lead orthosilicate (Pb2SiO4) (C2/c) by r2SCAN -> atomic volume 16.1 Å^3/atom; vs experimental value: Pb2SiO4 (C2): volume 16.01 Å³/atom (diffraction)
PtSeTe(010) surface (P2_1/m), 9.8 Å film by HSE06 -> calculated band gap 0.00 eV
As2SO6 (P2_12_12), Sn-for-As substitution, in the growth that favours it most by r2SCAN+rVV10 with HSE06 band edges -> ΔHf (EF = E_VBM + Eg/2) 0.81 eV
NbTi2Sn2S10 (C2/m), atomically thin sheet, 2 layers by LDA (remark: doubtful: the cells may differ in a second way, such as a distortion that only some of them made, so their differences needn't come from the stated change) -> electron work function 6.16 eV
Nd2MoO4(SeO3)2 (P-1), at 600 K by r2SCAN -> lattice thermal conductivity along the a axis 1.6 W m⁻¹ K⁻¹, lattice thermal conductivity along [010] 1.7 W m⁻¹ K⁻¹, c-axis phonon thermal conductivity kph 1.3 W m⁻¹ K⁻¹
LaPt4Zn (F-43m) by r2SCAN -> λ at the reflectance dip 680 nm, dip reflectance 50 %
Cu2HgSnS4 (I-42m), V substituting for Sn, 1 in 4 by AM05 -> calculated E_LUMO − E_HOMO 0.000 eV
CaHfSiO5 (C2/c), B-for-Si substitution, 1 in 4 by DD-PBE0 -> calculated largest energy gap near the Fermi level 4.489 eV, calculated E_LUMO − E_HOMO 3.489 eV, cell spin magnetic moment 1 μB, largest atomic spin magnetic moment 0.831 μB
Sr2ZnSe2F2 (P-4m2) by LDA (remark: doubtful) -> hole effective mass mh* harmonically averaged over directions 0.706 mₑ
Mg3Hf4Zr2 (P-1) by rev-vdW-DF2 (remark: doubtful: the cell isn't fully relaxed) -> D(E) averaged from about 0.2 eV below to about 0.2 eV above EF 0.578 states/eV per atom
K2HfF4BrCl (Cm), at 6 GPa by PBEsol -> lowest zone-center optical phonon frequency (negative if imaginary) 54.55 cm^-1, mean electronic dielectric constant ε∞ 2.848, orientationally averaged refractive index in the long-wavelength limit 1.687
Ti3Ir2Au (P4/mmm) by r2SCAN -> magnetization 0.20 T, spin polarization P at the Fermi energy 4 %
NaAc2InTe4 (P2/m) by r2SCAN+rVV10 -> electron effective mass at 7° from the a axis 0.46 mₑ, electron effective mass along b 0.47 mₑ, electron effective mass at 7° from the normal to the ab plane 0.66 mₑ
PtCu3 (Pm-3m), (110) surface by r2SCAN -> surface energy σ 1.88 J/m²
Ca2MgAl2Si3O12 (P1), free holes by HSE06+SOC (remark: The holes are so heavy that they may hop rather than move in bands, which the calculation assumes) -> maximum power factor per unit relaxation time (PF/τ) at 300 K 9.6 ×10¹⁰ W/(m K² s), maximum power factor per unit relaxation time (PF/τ) at 600 K 9.9 ×10¹⁰ W/(m K² s), maximum power factor per unit relaxation time (PF/τ) at 900 K 10 ×10¹⁰ W/(m K² s)
GaAlN2 (P3m1), Mg-for-Al substitution by r2SCAN with HSE06 band edges (remark: further charges may be stable) -> (0/−1) level relative to the valence band maximum 0.65 eV, (0/−1) level's depth below the conduction band minimum 3.56 eV